1. barium lanthanum tantalum oxide Ba2LaTaO6 (space group P21/c), K atom occupying a Ba lattice site: r²SCAN with HSE06 band edges number of unpaired electrons per defect of charge +1 0.00, number of unpaired electrons per defect of charge 0 1, number of unpaired electrons per defect of charge -1 0.00
2. CdZn4Se4S (space group Imm2), p-type conduction: HSE06 + spin-orbit coupling 300 K Seebeck coefficient when doped to 1e+18 carriers per cubic centimeter 493 μV/K, 300 K Seebeck coefficient when doped to 1e+19 carriers per cubic centimeter 302 μV/K, 300 K Seebeck coefficient when doped to 1e+20 carriers per cubic centimeter 137 μV/K, 300 K Seebeck coefficient when doped to 1e+21 carriers per cubic centimeter 44 μV/K
3. bismuth indium oxide BiInO3 (space group R3c): HSE06 calculated VBM–CBM gap 4.4 eV
4. hexagonal CdSe: HSE06+D3 V/N 28 Å3/atom [lab value: volume = 28.05 Å³/atom (diffraction)]
5. lithium ytterbium gold phosphide LiYbAu2P2 (space group P-3m1): PET-OMat-S (machine-learned potential) V/N 18 Å3/atom
6. CaPt4B (space group P6/mmm): r2SCAN B quadrupolar asymmetry parameter ηQ 0.00
7. TaSi2C3 (space group P3m1), +2% uniaxial strain along [0001]: MACE-MPA-0 (machine-learned potential) frequency of the lowest Γ-point optical mode (negative values denote imaginary frequencies) 111.8 cm-1
8. YZr6Sn4 (space group R-3m): r2SCAN free-carrier plasma energy without interband screening 3.10 eV, smallest eigenvalue of the unscreened plasma frequency tensor 1.90 eV, lowest bulk plasmon energy 15.71 eV, total solar absorptance of an opaque surface 46 %, luminous transmittance T_lum for a 10 nm thin film 29 %, spectral width of the hyperbolic regime 0.00 eV
9. silver magnesium gallium selenide AgMg2GaSe4 (space group I-42m), (101) slab, half a plane of Ag termination above Se: r²SCAN+rVV10 energy of occupied surface states above the valence band maximum 0.37 eV, half the trace of the surface stress tensor (tensile positive) 0.0 N/m
10. MgVI4 (space group P2/m), sheet, 1 layer: MACE-MPA-0+D3(BJ) (machine-learned potential) energy of cleavage 0.2 J m⁻²
11. GaAl2As3 (space group P3m1): HSE06 calculated VBM–CBM gap 2.0 eV
12. WN (space group Pm-3m): r2SCAN mass density 14.29 g/cm³, cohesive energy Ec 6.86 eV atom⁻¹, electronic DOS g(EF) 0.257 per eV per atom [lab value: WN (phase not stated): density = 15940 kg/m³]
13. manganese titanium sulfide Mn2TiS4 (space group Imma), for T = 300 K: r2SCAN median MFP of heat-carrying phonons 50 nm, median group velocity vg of the heat carriers 2.9 km s⁻¹, median relaxation time of heat-carrying phonons 13 ps
14. Lu3As5O12 (space group P1), N on O's site: r²SCAN, against HSE06's band edges acceptor ionization energy 1.73 eV, N defect level depth (deepest level) 1.73 eV
15. titanium tantalum carbide TiTaC2 (space group P4/mmm), isolated Pd impurity: r2SCAN (remark: it replaces C; with a chemical potential of -0.82 eV for the replaced atom) E_sol relative to the pure solute element 2.69 eV
16. Au2SbP2 (space group C2/m): r2SCAN single-crystal elastic constant C11 196 GPa, single-crystal elastic constant C12 46.0 GPa, single-crystal elastic constant C13 45.8 GPa, single-crystal elastic constant C22 124 GPa, single-crystal elastic constant C23 75.6 GPa, single-crystal elastic constant C33 105 GPa
17. calcium platinum germanide Ca5PtGe2 (space group I4/mcm): r2SCAN R(450 nm) 48 %, R(550 nm) 44 %, R(633 nm) 33 %, R(650 nm) 38 %
18. MnFe4Al3 (space group P4/mmm), +2% uniaxial strain along [001]: PBEsol (remark: doubtful: the run may have ended in a false, metastable or unconverged electronic or spin state) density of states N(E) averaged over approximately EF ± 0.2 eV 1.096 states/eV per atom, near-EF spin polarization 18.23 %, MAE (positive for easy axis) 0.008 meV atom⁻¹, magnetocrystalline anisotropy energy density (positive for an easy axis) 0.110 MJ/m³, orbital magnetic moment of the most magnetic element 0.016 μB
19. rubidium lutetium selenide RbLuSe2 (space group R-3m), for T = 600 K: r²SCAN+rVV10 50% thermal conductivity accumulation frequency 50 cm-1, 90% thermal conductivity accumulation frequency 101 cm-1
20. calcium lanthanum yttrium selenide CaLaY2Se4 (space group P2/m): r²SCAN+rVV10 elastic shear modulus 42.0 GPa, Young's modulus 106 GPa, Poisson's coefficient ν 0.26, mass density 5.55 g/cm³, K 75.1 GPa, universal anisotropy index A^U 1.9
21. Sr2MgTeO6 (space group C2/m), Sb atom occupying a Te lattice site, under the most favorable growth conditions for the defect: r²SCAN with HSE06 band edges (remark: further charges may be stable) defect formation energy E^f for a mid-gap Fermi level -0.41 eV
22. barium magnesium silicide Ba2Mg3Si4 (space group C2/m), Al atom occupying a Mg lattice site (site 2 of 3), with 8.33% aluminum: r²SCAN+rVV10 density of states N(E) averaged over approximately EF ± 0.4 eV 0.277 states/eV per atom
23. europium iron arsenide EuFe2As2 (space group I4/mmm): r2SCAN calculated VBM–CBM gap 0.0 eV [lab value: band gap = 0 eV (tetragonal ThCr2Si2-type, metallic, no gap)]
24. rubidium potassium rhenium oxide RbK2ReO4 (space group I-4): HSE06+BSE binding energy of the first direct exciton 2.699 eV